First-principles data

With r2SCAN with spin-orbit coupling, we obtain for KAg3Se2 in C2/m a band gap with spin-orbit coupling in r2SCAN of 0.29 eV. In experiments on it, the optical gap is 1.0 eV (roughly, an indirect gap, at an unstated temperature, by UV–vis spectroscopy). Calculations on calcium hafnium oxide in R3c with r2SCAN with spin-orbit coupling yield a band gap with spin-orbit coupling in r2SCAN of 5.27 eV.